Calculated properties

* yttrium fluoride (P63/m, #176): an estimate of Ce³⁺'s light (PBEsol ΔSCF and a learned potential's force constants) estimated Stokes shift of Ce³⁺ 0.17 eV, estimated width of each of Ce³⁺'s two emission bands at 300 K 165 meV